DFT results

Compound  Space group  System  Functional  V/N [Å³/atom]  experiment
NaRbS  P6̄m2, no. 187  -  LDA  27.4  NaRbS (P4/nmm): volume 27.78 Å³/atom (diffraction)
Au₂Nb₃  I4/mmm, no. 139  -  r²SCAN  17.7  volume 17.34 Å³/atom (diffraction)
Y2HfCu4Ge4  Immm  -  r²SCAN  16.7  -
O₅VW  P4/n, no. 85  -  r2SCAN+D3(BJ)  13.1  -
BeMn₃Te₄  P4̄m2, no. 115  under uniaxial strain of +1.5% in the [110] direction  r²SCAN  29.3  -
CuMo₂Ru  Fm3̄m, no. 225  -  r2SCAN+rVV10  14.2  -
PdIn  Pm-3m  -  r2SCANh  17.3  -
RhSn₄  I4₁/acd, no. 142  -  r²SCAN  23.2  -
α-KNO₃  -  -  HSE06+D3  15.4  volume 15.96 Å³/atom (298 K, diffraction)
CoCr₂Ir  P4/mmm, no. 123  -  r²SCAN  12.7  -
K₃NpO₉Pu₂  Cm, no. 8  -  r2SCAN+U  15.7  -
HfO₄V  C2/m, no. 12  -  PBEsol  12.8  -
AsBiCaO₆  P312, no. 149  (112̄0) biaxial strain, ε = -0.5%  PBEsol  13.0  -
Ir₅Mo₄Zn  P4/mmm, no. 123  -  r²SCAN  14.5  -
AgAl₂HgSbTe₃  Pmm2, no. 25  -  r²SCAN  31.5  -
AlPt₂Sr₂  Immm, no. 71  -  r²SCAN  23.9  -
CoSiZn  P2₁/m, no. 11  -  r²SCAN  13.4  -
Fe2P-type Ni₂P  -  -  r2SCANh  10.7  volume 11.17 Å³/atom (diffraction)
AcGeRbSe₄  P2₁/m, no. 11  -  r2SCAN+rVV10  31.4  -
GePb₂Te₃  P3m1, no. 156  -  r2SCAN+rVV10  31.4  -
Cd₃Hg₂SeTe₄  R3m, no. 160  -  r²SCAN  34.1  -
Br₅ClK₂Tc  I4mm, no. 107  -  r2SCAN+rVV10  29.5  -
Co₂GeTe₅  P2/m, no. 10  -  r2SCAN+rVV10  22.9  -
AlCaSi  I4₁md, no. 109  -  r2SCAN+SOC  22.0  -